When B2 cesium chloride is calculated with AM05, the isotropic modulus of rigidity is 7.86 GPa, the orientation-averaged Young's modulus is 19.9 GPa, the polycrystalline Poisson's ratio ν is 0.267, the second-order elastic constant C<sub>11</sub> is 32.7 GPa, the second-order elastic constant C<sub>12</sub> is 5.0 GPa and the second-order elastic constant C<sub>13</sub> is 5.0 GPa. Experimentally, it has a shear modulus of 10 GPa (cubic, polycrystal, 293 K), a Young's modulus of 25 GPa, a Poisson's ratio of 0.266 (298 K, adiabatic, Hill average of single-crystal elastic constants, ultrasonic), a C11 of 36.44 GPa (single crystal, 298 K) and a C12 of 8.82 GPa (CsCl type, single crystal, 298 K). We ran B3LYP on Ca<sub>3</sub>Fe<sub>2</sub>Si<sub>3</sub>O<sub>12</sub> (#230) and found that its isotropic modulus of rigidity is 84.3 GPa, its orientation-averaged Young's modulus is 212 GPa, its polycrystalline Poisson's ratio ν is 0.258, its second-order elastic constant C<sub>11</sub> is 268 GPa, its second-order elastic constant C<sub>12</sub> is 85.5 GPa and its second-order elastic constant C<sub>13</sub> is 85.5 GPa. Measurements on Ca3Fe2Si3O12 (Ia-3d) find a shear modulus of 90 GPa (andradite garnet), a C11 of 289 GPa (andradite, garnet, single crystal, 298 K, 96 mol% andradite) and a C12 of 92 GPa (andradite, garnet, single crystal, 298 K, 96 mol% andradite). We ran r2SCAN meta-GGA on chromium(III) oxychloride (CrOCl) (#59) and found that its isotropic modulus of rigidity is 26.3 GPa, its orientation-averaged Young's modulus is 63.7 GPa, its polycrystalline Poisson's ratio ν is 0.212, its second-order elastic constant C<sub>11</sub> is 182 GPa, its second-order elastic constant C<sub>12</sub> is 31.7 GPa and its second-order elastic constant C<sub>13</sub> is 6.8 GPa. When rock-salt CsF (Fm-3m) is calculated with r2SCAN+D3, the isotropic modulus of rigidity is 11.0 GPa, the orientation-averaged Young's modulus is 29.1 GPa, the polycrystalline Poisson's ratio ν is 0.322, the second-order elastic constant C<sub>11</sub> is 54.9 GPa, the second-order elastic constant C<sub>12</sub> is 13.5 GPa and the second-order elastic constant C<sub>13</sub> is 13.5 GPa. When CsF (Fm-3m) is measured, the shear modulus is 9.61 GPa (NaCl structure, polycrystal, 298 K, Voigt-Reuss-Hill average of single-crystal constants, from single-crystal elastic constants), the Young's modulus is 25.41 GPa (NaCl structure, polycrystal, 298 K, Voigt-Reuss-Hill average of single-crystal constants, from single-crystal elastic constants), the Poisson's ratio is 0.318 (Voigt-Reuss-Hill average of Haussühl's measured elastic constants), the C11 is 44.06 GPa (NaCl structure, single crystal, 298 K, adiabatic, ultrasonic) and the C12 is 13.8 GPa (NaCl structure, single crystal, 298 K, adiabatic, ultrasonic). We ran PBE+D3 on perovskite potassium magnesium fluoride (#221) and found that its isotropic modulus of rigidity is 46.1 GPa, its orientation-averaged Young's modulus is 114 GPa, its polycrystalline Poisson's ratio ν is 0.232, its second-order elastic constant C<sub>11</sub> is 133 GPa, its second-order elastic constant C<sub>12</sub> is 39.4 GPa and its second-order elastic constant C<sub>13</sub> is 39.4 GPa. When it is measured, the shear modulus is 48.8 GPa, the Poisson's ratio is 0.234 (cubic perovskite, 298 K, Hill average of single-crystal elastic constants, ultrasonic pulse), the C11 is 138.5 GPa (298 K, ultrasonic pulse superposition) and the C12 is 44.1 GPa (298 K, ultrasonic pulse superposition). We ran optB86b-vdW on Er (P63/mmc) and found that its isotropic modulus of rigidity is 30.3 GPa, its orientation-averaged Young's modulus is 74.7 GPa, its polycrystalline Poisson's ratio ν is 0.233, its second-order elastic constant C<sub>11</sub> is 85.4 GPa, its second-order elastic constant C<sub>12</sub> is 25.5 GPa and its second-order elastic constant C<sub>13</sub> is 26.0 GPa. Measurements on it find a shear modulus of 29.6 GPa (low reliability), a Young's modulus of 69.9 GPa (hcp, 298 K), a Poisson's ratio of 0.237 (polycrystal, 295 K), a C11 of 83.67 GPa (hcp, 300 K), a C12 of 30.5 GPa (hcp, single crystal, 298 K) and a C13 of 22.7 GPa (hcp, single crystal, 298 K, adiabatic). We ran revTPSS on skutterudite iridium triarsenide and found that its isotropic modulus of rigidity is 88.5 GPa, its orientation-averaged Young's modulus is 219 GPa, its polycrystalline Poisson's ratio ν is 0.238, its second-order elastic constant C<sub>11</sub> is 269 GPa, its second-order elastic constant C<sub>12</sub> is 74.8 GPa and its second-order elastic constant C<sub>13</sub> is 74.8 GPa. When manganese tungstate (P2/c, no. 13) is calculated with r2SCAN meta-GGA, the isotropic modulus of rigidity is 56.4 GPa, the orientation-averaged Young's modulus is 149 GPa, the polycrystalline Poisson's ratio ν is 0.321, the second-order elastic constant C<sub>11</sub> is 205 GPa, the second-order elastic constant C<sub>12</sub> is 94.6 GPa and the second-order elastic constant C<sub>13</sub> is 108 GPa.